With HSE, we obtain for SrB2S4 in P2_1/c a theoretical least direct gap of 3.82 eV and a theoretical band gap with spin-orbit coupling of 3.82 eV.
Calculations on Al4SiO8 in C2/m with r²SCAN yield a theoretical least direct gap of 5.59 eV. In experiments on Al4SiO8 (mullite, Pbam), the band gap is 7.7 eV (single crystal, electron energy loss).
With HSE, we obtain for BaBeSiO4 in Cm a theoretical least direct gap of 6.38 eV and a theoretical band gap with spin-orbit coupling of 6.33 eV.
With HSEsol, we obtain for ordered CuGaSe1.5S0.5 in C2 a theoretical least direct gap of 1.59 eV and a density of 5.41 g/cm³. Experimentally, CuGaSe1.5S0.5 (alloy, I-42d) has a band gap of 1.87 eV (experimental value quoted from Samanta).